DFT results

* Sn2ZnS2Se [Cmc21, no. 36]: r²SCANh calculated energy gap 1.67 eV
* SiGe3O8 [C2/m, no. 12]: PBEsol calculated energy gap 2.24 eV
* Ni8Sb [I4/mmm], (100) surface, 11.3 Å film: GAM calculated energy gap 0.00 eV
* Y3RhGa3 [C2/m, no. 12]: r2SCAN calculated energy gap 0.00 eV
* RbLuGeSe3 [P21/m, no. 11]: r²SCAN+rVV10 calculated energy gap 1.21 eV
* LiZrIrSn [F-43m, no. 216]: B3PW91 calculated energy gap 2.61 eV
* Sc8SnGe3N2 [Amm2, no. 38]: HSE06 calculated energy gap 0.00 eV
* ZnMnS2 [P3m1, no. 156]: HSE06 calculated energy gap 3.29 eV
* MgZn3O4 [P-4m2]: SCAN calculated energy gap 1.64 eV; vs measured: MgZn3O4 (alloy, P63mc): band gap 3.83 eV (film, optical absorption)
* HgBeS2 [Pmn21]: r2SCAN calculated energy gap 1.40 eV
* Zr2TiSnS2Se6 [Cm, no. 8], SL with (m, n) = (1, 1): HISS calculated energy gap 0.85 eV
* BaGa2Ge2O8 [P21/c, no. 14]: B3LYP calculated energy gap 5.43 eV
* CsGd2CuS4 [Cmcm, no. 63]: HSE06 calculated energy gap 1.93 eV
* zinc-blende CdSe [F-43m]: HSE06 calculated energy gap 1.52 eV; vs measured: band gap 1.7 eV (zincblende, 300 K)
* ScFe2Pd9 [P4/mmm]: r2SCAN calculated energy gap 0.00 eV
* Sc2O2S [P63/mmc]: sX-LDA calculated energy gap 2.91 eV
* CsSm2CuSe4 [Cmcm, no. 63]: HSE06 (remark: 4f levels left out) calculated energy gap 1.62 eV
* Sc4GeSe3 [I4/mmm, no. 139]: r2SCAN calculated energy gap 0.00 eV
* Zr3PtNi2Zn3 [P-62m, no. 189]: PBEsol+DMFT calculated energy gap 0.00 eV
* La2PdAs2 [P63/mmc], +3% biaxial strain in the (0001) plane: HSE06 (remark: doubtful: the gap is so narrow that the bands may be crossed or inverted) calculated energy gap 0.03 eV
* AgGaGeS4 (AGGS) [P1, no. 1]: r2SCAN calculated energy gap 1.90 eV; vs measured: AgGaGeS4 (Fdd2): band gap 2.8 eV
* Cu2S3 [Fdd2, no. 43], lattice fixed to that of Ag2S3: PBEsol calculated energy gap 0.87 eV
* Mg2Pb4TeSSe4 [C2/m, no. 12]: HSE06 calculated energy gap 0.93 eV
* bixbyite-type praseodymium sesquioxide: HSE06 (remark: 4f levels left out) calculated energy gap 5.04 eV; vs measured: Pr2O3 (phase not stated): band gap 3.8 eV
* MgXe2 [P4/nmm, no. 129]: HSE06 calculated energy gap 0.00 eV
* MgHfZr2N4 [P2/m, no. 10]: HSE06 calculated energy gap 0.00 eV
* Li4BeN2 [R-3m, no. 166]: HSE06 calculated energy gap 3.04 eV
* Ag3SeF [R3, no. 146]: HSE06 calculated energy gap 1.19 eV
* Ga3Al2AsSb4 [Imm2], -1.5% uniaxial strain along [010]: HSE06 calculated energy gap 0.96 eV
* TiRu2Ni [P4/mmm, no. 123]: rMS-RPBEl calculated energy gap 0.00 eV
* Ti3Pd5 [P4/mmm, no. 123], P = 5 GPa: vdW-DF3-opt1 calculated energy gap 0.00 eV
* Ca2TiReO6 [P21/m]: HSE06 calculated energy gap 2.22 eV